* V4AuSiC2 in P-6m2: PET-MAD-S 1.6 (machine-learned potential) Voigt–Reuss–Hill shear modulus 99.31 GPa, E_VRH 254.2 GPa, c11 308.0 GPa, c12 115.1 GPa, c13 141.3 GPa, c33 322.2 GPa
* BeHgGe2As4 in Ama2: PET-OMAD-S (machine-learned potential) Voigt–Reuss–Hill shear modulus 34.23 GPa, E_VRH 87.05 GPa, highest Γ-point phonon frequency of the simulation cell 541.0 cm-1, energy per atom referenced to the I-42m atomic arrangement 6.202 meV/atom, Hill-averaged Poisson ratio 0.272, isotropic aggregate VP 4.220 km/s
* Ba2C2Br in C2/c: SevenNet-0 (machine-learned potential) (remark: doubtful: it relaxed to a cell whose proportions differ from the given one's by over 8%) Voigt–Reuss–Hill shear modulus 12.34 GPa, E_VRH 33.22 GPa, Hill-averaged Poisson ratio 0.346, isotropic aggregate VP 3.537 km/s, S-wave velocity of the polycrystalline material 1.717 km/s, Debye characteristic temperature from elastic data 184.8 K
* ScRhPt2 in P4/mmm: PET-OMat-S (machine-learned potential) Voigt–Reuss–Hill shear modulus 94.90 GPa, E_VRH 244.8 GPa, c11 279.6 GPa, c12 148.4 GPa, c13 151.1 GPa, c33 287.2 GPa
* ordered MnAl1.5In0.5 in Fmmm: DFT-HSE06 (remark: doubtful) Voigt–Reuss–Hill shear modulus 40.52 GPa, E_VRH 98.75 GPa, highest Γ-point phonon frequency of the simulation cell 347.7 cm-1, mixing energy relative to MnAl2 and MnIn2 in the P4/mmm structure 47.72 meV/atom, Hill-averaged Poisson ratio 0.218, isotropic aggregate VP 5.084 km/s
* Mg2GeTe4 in I-42m: SevenNet-l3i5+D3(BJ) (machine-learned potential) (remark: doubtful: it relaxed to a cell whose proportions differ from the given one's by over 8%) Voigt–Reuss–Hill shear modulus 8.65 GPa, E_VRH 23.26 GPa, c11 32.07 GPa, c12 15.66 GPa, c13 27.27 GPa, c33 39.47 GPa
* CaO in P63/mmc: DFT-r2SCAN Voigt–Reuss–Hill shear modulus 35.90 GPa, E_VRH 95.53 GPa, ΔE relative to the B1 phase 104.7 meV/atom, Hill-averaged Poisson ratio 0.330 [experimental value: CaO (Fm-3m): Young's modulus = 200 GPa (ceramic), Poisson's ratio = 0.21 (isotropic average of measured elastic constants); CaO (lime, Fm-3m): shear modulus = 76.1 GPa (polycrystal, 298 K, 98% dense, ultrasonic interferometry)]
* Ti4PtPd in P4/mmm: PET-OMat-S (machine-learned potential) Voigt–Reuss–Hill shear modulus 57.57 GPa, E_VRH 152.1 GPa, c11 200.0 GPa, c12 132.0 GPa, c13 109.2 GPa, c33 179.2 GPa